Calculated properties

| compound | symmetry | case | functional | result | measured |
|---|---|---|---|---|---|
| Sr2MgH6 | P-3m1 | uniaxial strain ∥ [11-20]: +1% | HSE06 | unit-cell edge length a 5.476 Å; lattice parameter c 4.179 Å; crystal density 3.129 g/cc; average nearest-neighbor distance 2.082 Å; minimum first-shell distance around H 1.941 Å; first-shell H bond distance (max.) 1.953 Å | unstrained Sr2MgH6 (P-3m1): a = 5.561, c = 4.171 Å (293 K, powder diffraction) |
| ScMnGe | I4/mmm | - | optPBE-vdW | calculated band-gap energy 0.00 eV | - |